## BaTl2Te4 [Cccm]
PET-OMAD-S (machine-learned potential) results
volume per atom: 37.1 Å³/atom

## YAgSnS3 [P21/m]
r²SCAN results
volume per atom: 23.3 Å³/atom

## ScZrPd2Zn2 [P-3m1]
r²SCAN results
volume per atom: 16.9 Å³/atom

## CrTiSe4 [P2/m]
r²SCAN results
volume per atom: 22.1 Å³/atom

## MgSc2O4 [Imma]
PET-OMAD-S (machine-learned potential) results
volume per atom: 11.7 Å³/atom

## PbCl2F [I4/mmm]
r²SCAN results
volume per atom: 32.4 Å³/atom

## PbSnTe2 [R3m]
LDA results
volume per atom: 32.4 Å³/atom

## Ba4SeTe3 [Cmmm]
PET-MAD-S 1.6 (machine-learned potential) results
volume per atom: 41.8 Å³/atom

## LaFeTeO6 [P312]
r²SCAN+U results
volume per atom: 13.6 Å³/atom

## Sr2NiTeO6 [I4/m]
r²SCAN+U results
volume per atom: 12.4 Å³/atom
measured: Sr2NiTeO6 (C2/m): volume = 12.33 Å³/atom (diffraction)

## In3GaAs3Sb [Pmm2]
PET-MAD-S 1.6 (machine-learned potential) results
volume per atom: 28.4 Å³/atom

## LiCrGeO4 [Imma]
r²SCAN+U results
volume per atom: 9.9 Å³/atom

## A15 V3Sn
r²SCAN results
volume per atom: 15.0 Å³/atom
measured: volume = 14.99 Å³/atom (diffraction)

## CoV [Pm-3m]
r²SCAN results
volume per atom: 12.1 Å³/atom

## TaNb6Al [Pm-3]
r²SCAN results
volume per atom: 17.9 Å³/atom

## PbCuScTe3 [Cmcm]
r²SCAN+rVV10 results
volume per atom: 26.9 Å³/atom

## Pb4Cd2Se5Te [P-3m1], +1.5% biaxial strain in the (0001) plane
PET-MAD-S 1.6 (machine-learned potential) results
volume per atom: 28.6 Å³/atom

## HfSnO4 [P-421m]
PBEsol results
volume per atom: 12.4 Å³/atom

## Mn4NiPd5 [C2/m]
r²SCAN results
volume per atom: 14.3 Å³/atom

## Sr4ScV3O12 [I4/mmm]
r²SCAN+U results
volume per atom: 11.8 Å³/atom

## Ca3MgCu3 [Cmcm]
r²SCAN results
volume per atom: 23.2 Å³/atom

## NiPd7B4 [Cm], uniaxially strained by -2.4% along [001]
PBEsol results
volume per atom: 12.0 Å³/atom

## Ca2In [Pnma]
r²SCAN results
volume per atom: 32.2 Å³/atom
measured: volume = 32.53 Å³/atom (diffraction)

## CoIrSi [P4/nmm]
r²SCAN results
volume per atom: 12.4 Å³/atom